{"formula": "Ga2SiSe", "sg": "#122", "case": "holes", "xc": "r2SCAN + spin-orbit coupling", "thermopower S with 1e+18 carriers/cm³ at 600 K [μV K⁻¹]": 648, "thermopower S with 1e+19 carriers/cm³ at 600 K [μV K⁻¹]": 451, "thermopower S with 1e+20 carriers/cm³ at 600 K [μV K⁻¹]": 263, "thermopower S with 1e+21 carriers/cm³ at 600 K [μV K⁻¹]": 108}
{"formula": "Ti2Ni3Cu3", "sg": "R32", "xc": "r2SCAN", "remark": "metallic, and in good metals electrons carry most of the heat", "B/G ratio": 3.15, "longitudinal speed of sound [km/s]": 5.69, "shear sound velocity [km/s]": 2.69, "average sound velocity [km/s]": 3.03, "θ_Debye [K]": 392, "minimal lattice thermal conductivity (k_min) [W/mK]": 1.2}
{"formula": "Ta2Sn3CdO9", "sg": "#8", "xc": "HSE06, on the structure from r2SCAN", "ion-clamped dielectric constant from the HSE06 hybrid functional": 5.19}
{"formula": "Ca2NbMoO6", "sg": "P21/c", "case": "at 300 K", "xc": "r2SCAN+U", "50% quantile of the κL-weighted phonon frequency distribution for a 100 nm grain size [1/cm]": 90, "90% quantile of the κL-weighted phonon frequency distribution for a 100 nm grain size [1/cm]": 269}
{"formula": "fcc Au(100) grown on P-AuBr(001)", "xc": "r2SCAN+rVV10", "remark": "this method failed a lab check: work of separation", "W_sep [J/m^2]": 0.465}
{"formula": "FeI", "sg": "#216", "xc": "r2SCAN+U+rVV10", "V/N [Å3/atom]": 29.5}
{"formula": "MoTe2 (molybdenum ditelluride)", "sg": "#187", "xc": "HSE06 + spin-orbit coupling", "ratio of a-axis electrical conductivity to relaxation time at 600 K without doping [×10¹⁸ per Ω m s]": 7.7e-05, "ratio of a-axis electrical conductivity to relaxation time at 900 K without doping [×10¹⁸ per Ω m s]": 0.0077, "intrinsic c-axis conductivity normalised by the relaxation time τ at 600 K [×10¹⁸ per Ω m s]": 2.3e-05, "intrinsic c-axis conductivity normalised by the relaxation time τ at 900 K [×10¹⁸ per Ω m s]": 0.0027}
{"formula": "PdDy2BaO5", "sg": "#127", "xc": "r2SCAN", "VB1–VB2 splitting [eV]": 0.00}
{"formula": "Au3Ag13", "sg": "#38", "xc": "r2SCAN", "free-carrier plasma frequency [eV]": 7.90, "√⟨v_F²⟩ [×10⁵ m/s]": 12.7, "interconnect figure of merit ρλ [×10⁻¹⁶ Ω m²]": 10.3, "minimum plasma frequency [eV]": 7.64, "ωp,max [eV]": 8.09, "ρλ product along the best axis [×10⁻¹⁶ Ω m²]": 9.87}
{"formula": "Ag3ScAs2O8", "sg": "#12", "xc": "r2SCAN", "hole effective mass at 6° from the normal to the ab plane [m_e]": 2.8, "effective mass of holes in the b direction [m_e]": 11, "effective mass of holes at 6° to the a-axis [m_e]": 21}
{"formula": "lithium niobate-type magnesium titanate", "xc": "HSE06", "lowest zone-center optical phonon frequency (negative if imaginary) [1/cm]": 248.6}
{"formula": "URbOS2", "sg": "#11", "xc": "r2SCAN+rVV10", "maximum spin moment within an atomic sphere [μ_B]": 0.82}
{"formula": "TiK2S3", "sg": "#15", "xc": "r2SCAN+rVV10 and r2SCAN", "average energy of the polar longitudinal-optic modes [meV]": 33}
{"formula": "CrNi3Se2S2", "sg": "#35", "xc": "r2SCAN", "average QTAIM atomic volume of Ni [Å³]": 13.0, "average QTAIM atomic volume of Cr [Å³]": 9.7, "average QTAIM atomic volume of Se [Å³]": 26.3, "average QTAIM atomic volume of S [Å³]": 23.1}
{"formula": "Mo4W3Nb2", "sg": "#164", "xc": "r2SCAN", "Nb 4d projected DOS at the Fermi level (states/eV per Nb atom)": 0.35, "W 5d projected DOS at the Fermi level (states/eV per W atom)": 0.34, "Mo 4d projected DOS at the Fermi level (states/eV per Mo atom)": 0.37}
{"formula": "TbYGeBr2", "sg": "P3m1", "xc": "r2SCAN+rVV10", "remark": "4f levels left out", "energy above the hull (EAH) [meV per atom]": 0.0, "D_calc [g/cm^3]": 5.53}
{"formula": "Ti3In", "sg": "Pm-3n", "xc": "r2SCAN", "net spin moment [μB per atom]": 0.00}
{"formula": "SnMg", "sg": "#12", "xc": "r2SCAN", "electric field gradient Vzz at Mg [×10²¹ V/m²]": -0.36, "asymmetry parameter η of the Mg EFG tensor": 0.88, "Mg quadrupolar coupling constant CQ (absolute value) [MHz]": 1.72, "highest ν_NQR(Mg) [MHz]": 0.466, "electric field gradient Vzz at Sn [×10²¹ V/m²]": -13.5, "asymmetry parameter η of the Sn EFG tensor": 0.50}
{"formula": "Ga2InP3", "sg": "#3", "xc": "GW (G₀W₀@PBEsol)", "computed largest gap near EF [eV]": 1.881, "computed E_gap (HOMO-LUMO) [eV]": 1.881}
{"formula": "ErBr3 (erbium bromide)", "sg": "#12", "xc": "HSE06", "remark": "4f levels left out", "computed smallest valence-to-conduction band separation at the same k-point [eV]": 4.96}
{"formula": "FeRhCaAsP", "sg": "#44", "case": "+0.75% shear strain between [010] and [001]", "xc": "HSE06", "computed band gap [eV]": 0.00}
{"formula": "Rh2MgBiO6", "sg": "#146", "xc": "r2SCAN", "O 2p PDOS per atom integrated over occupied states": 5.0, "centre of gravity of the occupied O 2p states with respect to the Fermi energy [eV]": -4.42}
{"formula": "dwornikite (NiSO4·H2O)", "experiment": "bulk modulus = 63.4 GPa (single crystal, single-crystal XRD in a diamond-anvil cell to 2.3 GPa)", "xc": "r2SCAN0, Reuss's bound, as under hydrostatic pressure", "bulk modulus K [GPa]": 64}
{"formula": "SrMn3P4O14", "sg": "#14", "case": "at 600 K", "xc": "r2SCAN+U", "percentage ratio of third-order to harmonic forces under classical thermal sampling": 19, "percentage contribution of four-phonon processes to the scattering of heat-carrying phonons": 13, "100 × κC/(κP + κC)": 41}
{"formula": "BaSiO3 (barium metasilicate)", "sg": "#19", "case": "-3.6% biaxial strain in the (100) plane", "xc": "HSE06", "computed minimum direct band gap [eV]": 6.599}
{"formula": "Cr2NiCsO8", "sg": "#2", "xc": "r2SCAN+U", "Weiss constant θ [K]": 0.13}
{"formula": "Ba2Pd6ZnBi", "sg": "C2/m", "xc": "r2SCAN", "R(450 nm) [%]": 52, "R(550 nm) [%]": 55, "R(633 nm) [%]": 53, "R(650 nm) [%]": 52}
{"formula": "CaPdGa", "sg": "Pbcm", "xc": "r2SCAN", "unscreened Drude ħω_p [eV]": 3.71, "minimum unscreened ħω_p over polarizations [eV]": 2.24, "energy of the lowest plasmon mode [eV]": 11.70, "plasmonic figure of merit −ε′/ε″ at 633 nm": 0.51, "αs (opaque sample) [%]": 38, "visible light transmission (VLT) through a 10 nm film [%]": 30}
{"formula": "ZnW4Ta5", "sg": "#123", "xc": "r2SCAN", "real dielectric function ε1(633 nm)": -0.15, "Im(ε) at 633 nm": 23}
{"formula": "LiAgZrSe3", "sg": "P21/m", "xc": "r2SCAN", "Ag–Se nearest-neighbor distance [Å]": 2.54, "Zr–Se nearest-neighbor distance [Å]": 2.64, "Li–Se nearest-neighbor distance [Å]": 2.71}
{"formula": "BiLa3O3", "sg": "#12", "case": "at 300 K", "xc": "r2SCAN", "v_median of heat carriers along the axis of smallest κ [km/s]": 1.3, "median lifetime of heat-carrying phonons along the direction of lowest thermal conductivity [ps]": 15}
{"formula": "Ga2Ag2SeS3", "sg": "#5", "case": "holes", "xc": "HSE06 + spin-orbit coupling", "thermopower S with 1e+18 carriers/cm³ at 600 K [μV K⁻¹]": 666, "thermopower S with 1e+19 carriers/cm³ at 600 K [μV K⁻¹]": 469, "thermopower S with 1e+20 carriers/cm³ at 600 K [μV K⁻¹]": 284, "thermopower S with 1e+21 carriers/cm³ at 600 K [μV K⁻¹]": 137}